First-principles data

crystal  symmetry  case  theory  remark  result  measured
scandium nitride (Sc3N)  P6322  (11-20) face  r²SCAN  -  specific surface energy 1.45 J/m^2  -
potassium lithium magnesium oxide (KLiMgO2)  C2/m  -  r2SCAN shifted to the HSE06 gap  -  real part of the refractive index for E ∥ b at 589 nm 1.64; refractive index (589 nm, 25° from c) 1.66; refractive index at 589 nm in a direction 55° from the a axis 1.68  -
zinc indium selenide (ZnIn2Se3)  P3m1  -  r²SCAN  -  volume 28.4 Å³ per atom  -
ordered In0.8Al0.2Bi  I-4  -  SevenNet-0 (machine-learned potential)  -  second-order elastic constant C44 12.52 GPa; max. Γ phonon freq. (computed cell) 219.9 1/cm; Poisson's ratio ν_H in the Hill approximation 0.354; polycrystalline P-wave velocity 2.645 km s⁻¹; polycrystalline transverse sound velocity 1.258 km s⁻¹; elastic Debye temperature θ_D 124.0 K  -
Ni-Zn compound Ni2Zn5  P4/mbm  -  r²SCAN  -  average net Bader charge per Ni atom -0.32 e; average net Bader charge per Zn atom 0.13 e  -
Hf3Al  Pm-3m  -  r²SCAN  -  imaginary part of the dielectric constant due to interband transitions at 3 eV 16; imaginary part of the dielectric constant due to interband transitions at 5 eV 6.9  -
a-La2Si2O7  -  silicon vacancy defect (v_{Si})  HSE06  this method failed its lab check; a learned potential made the glass  σ of ε(-2/-3) − E_VBM over sites 0.21 eV; σ of ε(-3/-4) − E_VBM over sites 0.33 eV; σ of ε(-2/-4) − E_VBM over sites 0.24 eV  -
strontium calcium sulfide (SrCa5S6)  C2/m  conduction-band electrons  r2SCAN + SOC  -  thermoelectric power at 600 K and a carrier density of 1e+18 cm⁻³ -592 μV/K; thermoelectric power at 600 K and a carrier density of 1e+19 cm⁻³ -395 μV/K; thermoelectric power at 600 K and a carrier density of 1e+20 cm⁻³ -205 μV/K; thermoelectric power at 600 K and a carrier density of 1e+21 cm⁻³ -59 μV/K  -
La4Fe2Zn2BC  I4/mmm  -  MACE-MPA-0 (machine-learned potential)  without LO-TO splitting  ω_max(Γ) 721 1/cm  -
Sr2Sc2Sn2O  I4/mmm  -  r²SCAN  -  shear elastic modulus 40.0 GPa; E-modulus 96.9 GPa; Poisson's coefficient ν 0.21; volumetric mass density 4.87 g cm⁻³; B 54.5 GPa; universal anisotropic index 0.69  -
Cu-Ag compound Cu7Ag  Pmmm  -  r²SCAN  -  plasma frequency ω_p 8.47 eV; Fermi velocity v_F (rms) 10.9 ×10⁵ m/s; ρ·λ 7.65 ×10⁻¹⁶ Ω m²; minimum plasma frequency 8.40 eV; maximum plasma energy ħω_p 8.53 eV; best-axis ρλ 7.37 ×10⁻¹⁶ Ω m²  -
Zr-Ru-Ir compound Zr6RuIr5  P2/m  -  r²SCAN  -  imaginary part of the dielectric constant due to interband transitions at 0.5 eV 59; imaginary part of the dielectric constant due to interband transitions at 0.75 eV 46; imaginary part of the dielectric constant due to interband transitions at 1 eV 32; imaginary part of the dielectric constant due to interband transitions at 1.25 eV 32; imaginary part of the dielectric constant due to interband transitions at 1.5 eV 28; imaginary part of the dielectric constant due to interband transitions at 2 eV 23  -
inverse spinel zinc orthostannate  P4122  antisite tin on the zinc sublattice (Sn_{Zn}), 4a position (0, 0.22, 0), optimal growth conditions for forming this defect  r2SCAN with HSE06 band edges  further charges may be stable  energy of defect formation with the Fermi level at the gap centre -1.71 eV  -
AuCu3 on Ge(001)  -  -  r²SCAN  -  energy per unit interface area 0.91 J/m^2  -
francium gadolinium oxide (FrGdO2)  P63/mmc  -  r²SCAN  -  per-atom electron population of the occupied Gd(5d) states 1.2; occupied Gd 5d band centre relative to the VBM -1.75 eV; per-atom electron population of the occupied Gd(4f) states 7.1; occupied Gd 4f band centre relative to the VBM -2.35 eV; per-atom electron population of the occupied O(2p) states 5.0; occupied O 2p band centre relative to the VBM -1.25 eV  -
6R-tantalum diselenide  -  under biaxial strain of +0.5% in the (0001) plane  BEEF-vdW  -  calculated band gap 0.00 eV  unstrained TaSe2 (P63/mmc): band gap 0 eV (a metal, no gap)